| composition | cell volume V, experimental |
|---|---|
| Ce2C3 (Pu2C3 type, cubic, I-43d, Z = 8) | 602.8 Å³, or 15.07 Å³ per atom |
| ZnH7C3NO7 (P212121, Z = 4, 293 K, diffraction) | 774.8 Å³, or 10.19 Å³ per atom |
| In2Mo15Se19 (rhombohedral In2Mo15Se19 type, R-3c, hexagonal axes, Z = 6) | 4724 Å³, or 21.87 Å³ per atom |
| Mn7Pb3O15 (Cmc21, Z = 8, diffraction) | 2337 Å³, or 11.68 Å³ per atom |
| Ba2WO5 (Pnma, Z = 4, single crystal, single-crystal X-ray diffraction) | 483.9 Å³, or 15.12 Å³ per atom |
| H2C2N (Pna21, 40 atoms per cell, 220 K, diffraction) | 416.7 Å³, or 10.42 Å³ per atom |
| VSe2 (1T, P-3m1, 3 atoms per cell) | 59.29 Å³, or 19.76 Å³ per atom |
| Zn3P2H8O12 (Pnma, 100 atoms per cell, diffraction) | 972 Å³, or 9.72 Å³ per atom |